First-principles data

r2SCAN, harmonic predicts that Mg2ScO3 (space group Immm) has a ratio of the lowest phonon gap's upper edge to its lower (1 if there is no gap) by r2SCAN of 1, a zero-point energy by r2SCAN of 66.7 meV per atom and a vibrational entropy at 298 K by r2SCAN of 94.2 J/(mol K). r2SCAN+U gives MgNi2O4 (space group I41/a) an isochoric heat capacity (50 K) of 7.7 J/(mol K), an isochoric heat capacity (100 K) of 35.7 J/(mol K), an isochoric heat capacity (200 K) of 93.1 J/(mol K), an isochoric heat capacity (298 K) of 126.0 J/(mol K), an isochoric heat capacity (600 K) of 159.6 J/(mol K) and an isochoric heat capacity (1000 K) of 168.7 J/(mol K). r2SCAN predicts that MoRhPd₂ (space group R3m, No. 160) has an energy above hull of 86 meV/atom, a cohesive energy of 4.88 eV/atom, a states at Fermi level of 0.88 per eV per atom, an unenhanced Sommerfeld coefficient of 8.32 mJ/(mol K²) and a density of 11.6 g/cm³. r2SCAN predicts that DyPtAs (space group P6₃/mmc, No. 194) (remark: 4f levels left out) has an energy above hull of 0.0 meV/atom, a states at Fermi level of 0.22 per eV per atom, an unenhanced Sommerfeld coefficient of 1.53 mJ/(mol K²), a density of 11.97 g/cm³ and a formation energy with spin-orbit coupling of -1.369 eV/atom. r2SCAN predicts that SrNiZr2N4 (space group Cmcm) has an energy above hull of 18 meV/atom, a cohesive energy of 5.94 eV/atom, a states at Fermi level of 0.14 per eV per atom, an unenhanced Sommerfeld coefficient of 2.56 mJ/(mol K²) and a density of 6.16 g/cm³. r2SCAN predicts that Sc8CO3N3 (space group R-3m) has an energy above hull of 15 meV/atom, a cohesive energy of 6.53 eV/atom, a states at Fermi level of 0.31 per eV per atom, an unenhanced Sommerfeld coefficient of 10.8 mJ/(mol K²) and a density of 4.18 g/cm³. r2SCAN gives CrFe₂Rh₂ (space group C2/c, No. 15) an energy above hull of 111 meV/atom, a cohesive energy of 4.82 eV/atom, a states at Fermi level of 0.65 per eV per atom, an unenhanced Sommerfeld coefficient of 7.65 mJ/(mol K²) and a density of 9.30 g/cm³. r2SCAN predicts that NiAs-type PtSn (space group P6₃/mmc, No. 194) has an isochoric heat capacity (50 K) of 22.8 J/(mol K), an isochoric heat capacity (100 K) of 39.0 J/(mol K), an isochoric heat capacity (200 K) of 46.8 J/(mol K), an isochoric heat capacity (298 K) of 48.4 J/(mol K), an isochoric heat capacity (600 K) of 49.6 J/(mol K) and an isochoric heat capacity (1000 K) of 49.8 J/(mol K). In experiments on it, the heat capacity is 50.2 J/(mol K) (298.15 K). r2SCAN predicts that tetragonal perovskite SrRuO₃ (space group I4/mcm, No. 140) has an energy above hull of 6 meV/atom, a cohesive energy of 5.37 eV/atom, a states at Fermi level of 0.22 per eV per atom, an unenhanced Sommerfeld coefficient of 2.65 mJ/(mol K²) and a density of 6.48 g/cm³. Measurements on SrRuO3 (Pnma) find a Sommerfeld coefficient of 30 mJ/(mol K²) (from 1 to 7 K, by relaxation calorimetry, on a polycrystal). Measurements on SrRuO3 (orthorhombic, Pnma) find a density of 6.484 g/cm³. r2SCAN gives Ti₆CS₂ (space group C2/m, No. 12) an energy above hull of 10 meV/atom, a cohesive energy of 5.68 eV/atom, a states at Fermi level of 0.62 per eV per atom, an unenhanced Sommerfeld coefficient of 13.23 mJ/(mol K²) and a density of 4.86 g/cm³. r2SCAN gives BaCa2Au4 (space group Immm) an energy above hull of 2 meV/atom, a cohesive energy of 3.68 eV/atom, a states at Fermi level of 0.38 per eV per atom, an unenhanced Sommerfeld coefficient of 6.30 mJ/(mol K²), a density of 8.96 g/cm³ and a formation energy with spin-orbit coupling of -0.827 eV/atom. r2SCAN predicts that ZrCuGeSb (space group P4/nmm, No. 129) has an energy above hull of 41 meV/atom, a cohesive energy of 4.46 eV/atom, a states at Fermi level of 0.15 per eV per atom, an unenhanced Sommerfeld coefficient of 1.36 mJ/(mol K²), a density of 7.71 g/cm³ and a formation energy with spin-orbit coupling of -0.456 eV/atom.